DFT results

* Ca$_{3}$MnO$_{4}$ (Pmmm): r2SCAN+U magnetic moment 0.00 μB/atom
* Y$_{3}$AuIn$_{3}$Ge$_{2}$ (P$\bar{6}$2m): r2SCAN meta-GGA electric field gradient V$_{zz}$ at Ge -10.8 ×10²¹ V/m², η of the EFG at Ge 0.00, absolute value of the nuclear quadrupole coupling constant of germanium 51.2 MHz, max. NQR freq. (Ge) 8.53 MHz
* Al$_{5}$P$_{4}$As (I$\bar{4}$), at 1.5 gigapascals: HSE06 hybrid DFT computed smallest direct gap 2.648 eV
* ZnSnAsP (I212121), Li on Zn's site, in the growth that favours it most: r2SCAN with HSE06 band edges formation energy (E$_{F}$ = E$_{g}$/2) 0.41 eV
* K$_{2}$Na$_{2}$OSe (P4mm), under biaxial strain of +0.8% in the (100) plane: DFT (PBEsol) computed E$_{gap}$ 1.68 eV
* InSn2VCl8 (P-1): r2SCAN+U+rVV10 absolute local spin moment on V including SOC 1.75 μ_B, total spin moment M$_{spin}$ with spin–orbit coupling (SOC) 2.00 μB per formula unit
* CaAlGeF (P4/nmm), T = 300 K: r2SCAN meta-GGA phonon thermal conductivity (κ$_{ph}$) 5.5 W m⁻¹ K⁻¹, κ$_{L}$ (isotopically pure) 5.6 W m⁻¹ K⁻¹, polycrystalline lattice thermal conductivity (100 nm grain size) 4.3 W m⁻¹ K⁻¹, lattice contribution to the thermal diffusivity 2.6 mm²/s, constant-volume volumetric heat capacity ρc_v 2.10 MJ/(m³ K), heat-capacity-weighted anharmonic phonon linewidth as a percentage of frequency 1.8
* Ba$_{6}$SrBi$_{3}$F$_{8}$ (P4/mmm): r2SCAN+rVV10 shear modulus 24 GPa, modulus of elasticity 61 GPa
* ZrO2 (P42/nmc), S on O's site: r2SCAN with HSE06 band edges (remark: further charges may be stable) ε(+2/0) − E$_{v}$ 2.55 eV, E$_{c}$ − ε(+2/0) 3.16 eV
* La$_{2}$SnBi (Cmcm): r2SCAN+rVV10 absorption cross section per particle volume (C$_{abs}$/V) for a small sphere immersed in water, 400 to 700 nm 13 μm²/μm³, absorption cross section per particle volume (C$_{abs}$/V) for a small sphere immersed in water, 700 to 1350 nm 5.3 μm²/μm³
* HfO$_{2}$ (P2$_{1}$/m): r2SCAN+U ΔH$_{f}$ -3.87 eV atom⁻¹; vs experiment: HfO2 (monoclinic, P21/c): formation enthalpy = -1144.7 kJ/mol, or -3.9547 eV/atom (298 K)
* L12-ordered CrPt$_{3}$: r2SCAN+SOC electronic density of states near the Fermi level (within about 0.2 eV) 1.196 states/eV per atom, maximum atom-resolved spin moment 3.214 μ_B, maximum on-site orbital magnetic moment (absolute value) 0.151 μ_B; vs experiment: ordered moment = 2.88 μB (for Cr, polarized neutron diffraction)
* W$_{2}$HfS$_{2}$Se$_{2}$Te$_{2}$ (P3m1): rev-vdW-DF2 computed E$_{gap}$ 0.00 eV
* Bi$_{2}$Ge$_{2}$Te$_{5}$ (R3m), holes: HSE06 + spin-orbit coupling absolute Seebeck coefficient S(T = 300 K) at doping level N = 1e+18 cm⁻³ 51 μV/K, absolute Seebeck coefficient S(T = 300 K) at doping level N = 1e+19 cm⁻³ 61 μV/K, absolute Seebeck coefficient S(T = 300 K) at doping level N = 1e+20 cm⁻³ 37 μV/K
* Rb3Ac2BiSe6 (C2/m): r2SCAN+rVV10 electron effective mass 0.94 m₀
* LiBa$_{3}$SbO$_{6}$ (R$\bar{3}$c): r2SCAN meta-GGA c$_{V}$(298 K) 0.364 J/(g K)
* C8H18Br4Si2 (P-1): r2SCAN+rVV10 electric field gradient V$_{zz}$ at Si -7.87 ×10²¹ V/m², η of the EFG at Si 0.44
* Y4Ir7Si6 (Im-3m): r2SCAN, from the Fermi surface mean plasma frequency 2.61 eV
* Zn$_{3}$SbI$_{3}$ (Pm): SG4 softest optical mode frequency at q = 0 (negative if unstable) 28.63 cm-1
* La$_{2}$YMgN (P4/mmm): r2SCAN+rVV10 electric field gradient V$_{zz}$ at Mg 0.83 ×10²¹ V/m², η of the EFG at Mg 0.00, absolute value of the nuclear quadrupole coupling constant of magnesium 4.01 MHz, max. NQR freq. (Mg) 1.20 MHz, electric field gradient V$_{zz}$ at N -0.38 ×10²¹ V/m², η of the EFG at N 0.00
* BaLa$_{5}$Te$_{8}$ (I$\bar{4}$): r2SCAN+D4 volume per atom 33.4 Å³ per atom
* BaBi$_{2}$CoO$_{2}$(PO$_{4}$)$_{2}$ (P2$_{1}$/c): r2SCAN+U absolute value of the nuclear quadrupole coupling constant of cobalt 100 MHz, max. NQR freq. (Co) 21.3 MHz
* Cs$_{2}$KFeF$_{6}$ (Fm$\bar{3}$m), (1 0 0) facet, outermost layer half a layer of Cs, subsurface F, from the bulk band edges: HSE06 hybrid DFT surface IP 6.73 eV
* Y$_{2}$Ta$_{3}$Si$_{4}$ (P2$_{1}$/c): r2SCAN meta-GGA DOS at the Fermi level 0.42 per eV per atom